Simulation summary

## TlCu₇Se₄ (Cm, no. 8)
hybrid DFT (HSE06) results
calculated band gap: 0.76 eV

## GeSi3 (P-4m2), +4.5% shear strain between [110] and [001]
LAK results
calculated band gap: 0.66 eV

## LuAuO₂ (P6₃/mmc, no. 194)
r²SCANh results
formation energy: -2.43 eV/atom

## NaCl-type magnesium selenide, sheared by +3.6% between the [110] and [001] axes
DFT (PBEsol) results
lowest optical phonon at the zone centre (negative if imaginary): 188.7 cm⁻¹
mean electronic relative permittivity: 6.720
long-wavelength refractive index (mean over directions): 2.592
measured: unstrained MgSe (halite type, Fm-3m): refractive index = 2.48 (at 589 nm); unstrained MgSe (rock-salt, Fm-3m): electronic permittivity = 5.95

## potassium dithionate (K₂S₂O₆) (P6₃mc, no. 186)
DFT (PBE) results
volume: 18.2 Å³/atom
measured: K2S2O6 (P321): volume = 17.40 Å³/atom (diffraction)

## Au₃Tl₂Te₂ (C2/m, no. 12)
r²SCAN+rVV10 results
volume: 27.9 Å³/atom

## ZrIBr2 (Pmmn)
r²SCAN+rVV10 results
density: 4.65 g/cm³
energy above competing phases: 5 meV/atom
cohesive energy: 4.02 eV/atom

## orthorhombic tridymite (silica) (C222₁, no. 20), +1.5% uniaxial strain parallel to [010]
DFT (PBEsol) results
static dielectric constant: 4.0
measured: unstrained SiO2 (amorphous, vitreous silica): static permittivity = 3.8 (293 K)

## YCo4Ge2 (P42/mnm)
DFT (PBEsol) results
density: 8.34 g/cm³
states at Fermi level: 0.77 per eV per atom

## YCd (Pm-3m, no. 221)
DFT-LDA results
volume: 24.0 Å³/atom
measured: volume = 25.72 Å³/atom (diffraction)

## WB2O6 (Cm)
DFT (PBEsol) results
volume: 15.1 Å³/atom

## KAs₄O₆Cl (P6/mmm, no. 191)
MS2 results
calculated band gap: 3.66 eV